DFT results

Q: What does r²SCAN give for Cr2Se3 (space group P-31c) (300 K)?
A: The cubic anharmonic force as a percentage of the harmonic force at classical thermal displacements is 18 and the Γ_4ph as a percentage of Γ_total for heat-carrying phonons is 4.

Q: What does r2SCAN+rVV10 shifted to the HSE06 gap give for Ba2YAlS5 (space group Cmc21)?
A: The na(589 nm) is 2.33, the refractive index at 589 nm for light polarized along b is 2.29 and the n (E ∥ c, λ = 589 nm) is 2.29.

Task: estimate the r²SCAN result for β′-CuZn.
Answer: wavelength of the dip in reflectivity 490 nm and reflectance at the dip minimum 15 %

Q: What does r²SCAN give for Zr6AgBi (space group Fmmm)?
A: The mean Bader charge on zirconium atoms is 0.41 e, the mean Bader charge on silver atoms is -1.16 e and the mean Bader charge on bismuth atoms is -1.32 e.

Task: estimate the r2SCAN+rVV10 result for Na2Pb2USe6 (space group C2/m).
Answer: electron effective mass mn* (density of states) 32 mₑ, Nc at room temperature 4.5e+21 cm^-3, energy of the next conduction band above the lowest one 0.19 eV, hole mass 0.85 mₑ, density-of-states mass md* for holes 2.2 mₑ and effective density of states in the valence band at room temperature 8e+19 cm^-3

Q: What does r²SCAN give for YAgSe2 (space group C2/m) (ε_biax = +1.5% in the (100) plane)?
A: The longest Ag–X distance (X = first-shell neighbor) is 2.977 Å and the lattice strain Δd/d0 of the (100) planes is -1.142 %.

Q: What does PBEsol+DMFT give for HfNbN (space group P4/nmm)?
A: The largest persistent d-electron local moment in the paramagnet is 0.082 μB, the max. instantaneous d moment is 1.707 μB and the quasiparticle mass enhancement factor m*/mb is 1.077.

Task: estimate the r2SCAN+rVV10 result for Fm-3m TiC(100) with an I4_1md TaAs(001) overlayer.
Answer: shortest distance across the interface 2.13 Å and Φ(TaAs) − Φ(TiC) -0.146 eV

Q: What does r²SCAN give for Y2PtCu3 (space group Pmm2)?
A: The wavelength of the dip in reflectivity is 550 nm and the reflectance at the dip minimum is 46 %.

Task: estimate the r²SCAN result for K2Se2O7 (space group C2/c).
Answer: bulk elastic modulus 26 GPa

Task: estimate the GGA-PBEsol result for Sr3Al2O6 (space group I4/mmm).
Answer: bulk elastic modulus 131 GPa

Q: What does r2SCAN+rVV10 give for KInI2 (space group P4/mmm)?
A: The volume per atom is 42 A^3/atom.

Q: What does r²SCAN give for the (1 1 0) surface of chalcopyrite CuBSe2 (outermost layer Se, subsurface CuB, from the bulk band edges)?
A: The surface electron affinity χ is 3.2 eV.

Q: What does r²SCAN give for CaGaGe3 (space group P2_1/m)?
A: The stiffness coefficient c46 is 3.5 GPa.

Q: What does r²SCAN give for LiBiCu2Fe4O12 (space group Immm)?
A: The volumetric mass density is 6.50 g/cm3, the energy of cohesion is 4.54 eV per atom and the DOS(EF) is 0.167 per eV per atom.

Task: estimate the r²SCAN result for CoGa2O4 (space group Imma).
Answer: spin magnetic moment of Co 2.53 μB

Task: estimate the TPSS result for hcp In.
Answer: density of states N(E) averaged over approximately EF ± 0.4 eV 0.473 states/eV per atom

Task: estimate the r²SCAN result for TlTi5Se8 (space group C2/m).
Answer: spin contribution to the total magnetic moment with SOC 4.13 μB per formula unit

Task: estimate the MACE-MPA-0 (machine-learned potential) result for Cs2Rb2OIBr (space group I4mm).
Answer: volume per atom 43 A^3/atom

Task: estimate the r2SCAN+rVV10 result for Mg2Cd2Te3Se (space group C2).
Answer: K/μ 3.11, longitudinal wave speed cL 3.60 km s⁻¹, transverse speed of sound 1.71 km s⁻¹, average sound speed v_avg 1.92 km s⁻¹, characteristic Debye temperature Θ 180 K and minimum lattice contribution to the thermal conductivity 0.39 W/m·K

Task: estimate the r²SCAN result for Na2Re3S6 (space group C2/c).
Answer: VB1–VB2 splitting 0.00 eV

Q: What does r²SCAN give for La6ZnSi2 (space group Immm)?
A: The stiffness coefficient c44 is 24.7 GPa, the stiffness coefficient c55 is 22.5 GPa and the stiffness coefficient c66 is 20.0 GPa.

Task: estimate the PET-MAD-S 1.6 (machine-learned potential) result for AuAlSe2 (space group I-42d).
Answer: E_f -0.6 eV per atom

Task: estimate the HSE06+SOC result for electrons in Cs2GeSe4 (space group C2/m).
Answer: maximum S²σ/τ at room temperature 12 ×10¹⁰ W/(m K² s), maximum S²σ/τ at 600 K 17 ×10¹⁰ W/(m K² s) and maximum S²σ/τ at 900 K 20 ×10¹⁰ W/(m K² s)

Q: What does HSE06 give for C13H9N3O4Se (space group P-1)?
A: The calculated Eg^dir is 3.11 eV and the calculated electronic band gap Eg with SOC included is 3.08 eV.

Q: What does r2SCAN with HSE06 band edges give for N on O's site in Sr2CaO3 (space group P-3m1) (site 2d at 1/3 2/3 0.85)?
A: The E_ZPL (hole capture, initial charge -1) is 2.54 eV, the relaxation energy for hole capture in charge state -1 is 0.92 eV, the average vibrational quantum for hole capture by a center of charge -1 is 46 meV, the lower bound on the HR factor for hole capture at charge -1 is 20.0, the classical hole capture barrier from the configuration coordinate diagram (initial charge -1) is 0.71 eV and the PL peak position for radiative hole capture by the -1 charge state is 1.62 eV.

Task: estimate the SevenNet-0+D3(BJ) (machine-learned potential) result for C3Cl3N3 (space group C2/c) (at 4 GPa).
Answer: volume per atom 14 A^3/atom
When C3Cl3N3 (Pmmn) at ambient pressure is measured, the volume is 21.63 Å³/atom (diffraction).

Task: estimate the r2SCAN+rVV10 with HSE06 band edges result for a vertical WSTe/MoSSe heterostructure of monolayers.
Answer: conduction band offset ΔEc (positive if lower in MoSSe) 0.604 eV

Task: estimate the r2SCAN+rVV10 with HSE06 band edges result for P3121 AlAsO4(0001) on P-3m1 SnS2(0001).
Answer: valence band offset ΔEv (positive if lower in SnS2) -1.22 eV and conduction band offset ΔEc (positive if lower in SnS2) 2.72 eV

Q: What does r²SCAN give for the (0001) surface of Ca2AgO2Cl (space group R-3m)?
A: The E_vac − E_VBM is 6.8 eV.

Task: estimate the r2SCAN+SOC result for mobile holes (h⁺) in ordered Cd0.5Zn0.5S (space group Pna2_1).
Answer: maximum S²σ/τ at room temperature 11 ×10¹⁰ W/(m K² s), maximum S²σ/τ at 600 K 33 ×10¹⁰ W/(m K² s) and maximum S²σ/τ at 900 K 53 ×10¹⁰ W/(m K² s)

Q: What does r2SCAN+rVV10 give for Rb3K4NaBr8 (space group R-3m)?
A: The 4p orbital population per Rb atom (occupied states) is 6.0, the occupied Rb 4p band center relative to the valence band maximum is -8.64 eV, the 3p orbital population per K atom (occupied states) is 6.0, the occupied K 3p band center relative to the valence band maximum is -11.45 eV, the 4p orbital population per Br atom (occupied states) is 5.8 and the occupied Br 4p band center relative to the valence band maximum is -0.49 eV.